- LiCaMn$_{6}$O$_{8}$ in Fm$\bar{3}$m, cubic: DFT-r2SCAN largest atomic moment 4.08 μB, magnetisation 0.66 T, size of the spin polarisation at Fermi level 25 %, lead of parallel spins over the best other order -47 meV per magnetic atom
- GdOs4GeSi in Cmmm: DFT-r2SCAN largest atomic moment 7.05 μB, magnetisation 0.00 T, size of the spin polarisation at Fermi level 2 %
- CaMn2Bi2 in P-3m1: DFT-r2SCAN largest atomic moment 4.34 μB, magnetisation 0.00 T, lead of parallel spins over the best other order -206 meV per magnetic atom; vs expt.: ordered moment = 3.85 μB (trigonal CaAl2Si2-type, for Mn, neutron diffraction)
- Li2MnWO6 in #146: r2SCAN+U largest atomic moment 2.53 μB, magnetisation 0.00 T, lead of parallel spins over the best other order -2 meV per magnetic atom
- Tl$_{2}$Mn$_{3}$Se$_{4}$ in C222, orthorhombic: r2SCAN+rVV10 largest atomic moment 4.15 μB, magnetisation 0.25 T, lead of parallel spins over the best other order -342 meV per magnetic atom
- brucite-type Co(OH)$_{2}$: r2SCAN+rVV10 largest atomic moment 2.59 μB, magnetisation 0.00 T, lead of parallel spins over the best other order -2 meV per magnetic atom
- V$_{3}$Tc$_{2}$F$_{15}$ in Cc, monoclinic: r2SCAN+U largest atomic moment 2.07 μB, magnetisation 0.09 T, lead of parallel spins over the best other order -76.8 meV per magnetic atom
- Ca$_{15}$CuS$_{16}$ in I4/mmm, tetragonal: DFT-HSE06 largest atomic moment 0.55 μB, magnetisation 0.00 T, lead of parallel spins over the best other order -2 meV per magnetic atom
- LiMnN2 in P63/mmc: DFT-r2SCAN largest atomic moment 0.93 μB, magnetisation 0.00 T, lead of parallel spins over the best other order -30 meV per magnetic atom
- BaLa$_{4}$Y$_{5}$ in P$\bar{6}$m2, hexagonal: DFT-PBE largest atomic moment 0.11 μB, magnetisation 0.01 T, size of the spin polarisation at Fermi level 5 %, lead of parallel spins over the best other order 1 meV per magnetic atom
- Mn$_{3}$NiN antiperovskite: DFT-r2SCAN largest atomic moment 3.08 μB, magnetisation 0.00 T, size of the spin polarisation at Fermi level 0.0 %, lead of parallel spins over the best other order -42 meV per magnetic atom
- La$_{2}$CoMnO$_{6}$ in C2/m, monoclinic: r2SCAN+U largest atomic moment 2.76 μB, magnetisation 0.59 T, lead of parallel spins over the best other order 26 meV per magnetic atom; vs expt.: La2CoMnO6 (P21/c): saturation moment per atom = 0.568 μB (powder, 5 K, vibrating-sample magnetometry at 5 T)
- Sr$_{2}$EuPbO in P4/mmm, tetragonal: r2SCAN+rVV10 largest atomic moment 6.75 μB, magnetisation 0.00 T, size of the spin polarisation at Fermi level 0.0 %, lead of parallel spins over the best other order -10 meV per magnetic atom
- CeInGaH in P3m1, trigonal: DFT-r2SCAN largest atomic moment 0.98 μB, magnetisation 0.15 T, size of the spin polarisation at Fermi level 7 %, lead of parallel spins over the best other order -1 meV per magnetic atom
- CsAgMnO$_{3}$ in Pmma, orthorhombic: r2SCAN+U (remark: the magnetic order is undecided) largest atomic moment 2.54 μB, magnetisation 0.27 T, size of the spin polarisation at Fermi level 100 %, lead of parallel spins over the best other order 0.0 meV per magnetic atom
- CrWCl6 in R3: r2SCAN+U largest atomic moment 2.86 μB, magnetisation 0.25 T, lead of parallel spins over the best other order 9 meV per magnetic atom
- CeY$_{3}$S$_{6}$ in P2$_{1}$/m, monoclinic: DFT-r2SCAN (remark: the magnetic order is undecided) largest atomic moment 0.99 μB, magnetisation 0.05 T, lead of parallel spins over the best other order 0.0 meV per magnetic atom
- CrTaO$_{4}$ in I4$_{1}$md, tetragonal: DFT-r2SCAN largest atomic moment 2.41 μB, magnetisation 0.00 T, lead of parallel spins over the best other order -2 meV per magnetic atom
- Mn$_{3}$TaO$_{6}$ in P1, triclinic: r2SCAN+U largest atomic moment 4.15 μB, magnetisation 0.41 T, lead of parallel spins over the best other order -24 meV per magnetic atom
- LaMnO3 in P21/c: r2SCAN+U largest atomic moment 3.47 μB, magnetisation 0.77 T; vs expt.: LaMnO3 (perovskite, Pnma): ordered moment = 3.9 μB (for Mn)
- Pb$_{2}$FeVO$_{6}$ in Amm2, orthorhombic: r2SCAN+U largest atomic moment 3.86 μB, magnetisation 0.00 T, lead of parallel spins over the best other order -237 meV per magnetic atom
- Ca$_{4}$IrO$_{6}$ in R$\bar{3}$c, rhombohedral: DFT-r2SCAN (remark: the magnetic order is undecided) largest atomic moment 0.46 μB, magnetisation 0.08 T, size of the spin polarisation at Fermi level 100 %, lead of parallel spins over the best other order 4 meV per magnetic atom; vs expt.: ordered moment = 0.42 μB (for Ir, 4 K, neutron powder diffraction)
- Ba$_{2}$Mn$_{2}$As$_{2}$O in C2/m, monoclinic: DFT-r2SCAN largest atomic moment 3.62 μB, magnetisation 0.00 T, lead of parallel spins over the best other order -292 meV per magnetic atom
- Cu2PO4 in I-42m: DFT-r2SCAN largest atomic moment 0.39 μB, magnetisation 0.14 T, size of the spin polarisation at Fermi level 100 %, lead of parallel spins over the best other order 7 meV per magnetic atom
- Rb$_{5}$Fe$_{3}$Cl$_{12}$ in P1, triclinic: r2SCAN+U+rVV10 largest atomic moment 4.04 μB, magnetisation 0.00 T, lead of parallel spins over the best other order -2 meV per magnetic atom
- LaRhAsO in P4/nmm, tetragonal: DFT-r2SCAN (remark: the magnetic order is undecided) largest atomic moment 0.27 μB, magnetisation 0.00 T, size of the spin polarisation at Fermi level 0.0 %, lead of parallel spins over the best other order -5 meV per magnetic atom
- Hf8MnPd3 in P4/mmm: DFT-r2SCAN (remark: the magnetic order is undecided) largest atomic moment 3.81 μB, magnetisation 0.00 T, size of the spin polarisation at Fermi level 0.0 %, lead of parallel spins over the best other order -3 meV per magnetic atom
- La$_{2}$Ac$_{3}$Sb$_{3}$As in P6$_{3}$/mcm, hexagonal: DFT-r2SCAN largest atomic moment 0.49 μB, magnetisation 0.10 T, size of the spin polarisation at Fermi level 16 %, lead of parallel spins over the best other order 24 meV per magnetic atom
- Ti$_{3}$Fe$_{2}$BeGe$_{3}$ in Pmmn, orthorhombic: r2SCAN+rVV10 largest atomic moment 2.53 μB, magnetisation 0.44 T, size of the spin polarisation at Fermi level 5 %, lead of parallel spins over the best other order 10 meV per magnetic atom
- Ni3V2S6 in P-31m: DFT-r2SCAN largest atomic moment 1.39 μB, magnetisation 0.13 T, size of the spin polarisation at Fermi level 2 %
- GdTh$_{2}$B$_{6}$C$_{3}$ in P6/mmm, hexagonal: DFT-r2SCAN largest atomic moment 6.96 μB, magnetisation 0.58 T, size of the spin polarisation at Fermi level 16 %, lead of parallel spins over the best other order 3 meV per magnetic atom
- Ni$_{2}$Mn$_{5}$O$_{12}$ in P$\bar{1}$, triclinic: DFT-PBE largest atomic moment 2.33 μB, magnetisation 0.00 T, lead of parallel spins over the best other order -113 meV per magnetic atom